Simulation summary

crystal	symmetry	case	expt.	functional	remark	result
cubic Ba2NiTeO6	Fm-3m, #225	-	Ba2NiTeO6 (R-3m): volume = 13.87 Å³/atom (diffraction)	r2SCAN+U	-	cell volume per atom 13.4 Å^3/atom
tetragonal Al2CS	I-42d, #122	carbon-on-sulfur antisite (CS)	-	HSE	further charges may be stable	transition level ε(4+/2+) measured from the VBM 0.30 eV; transition level ε(4+/2+) measured down from the CBM 2.23 eV; transition level ε(2+/-) measured from the VBM 0.86 eV; transition level ε(2+/-) measured down from the CBM 1.66 eV; transition level ε(-/2-) measured from the VBM 1.44 eV; transition level ε(-/2-) measured down from the CBM 1.08 eV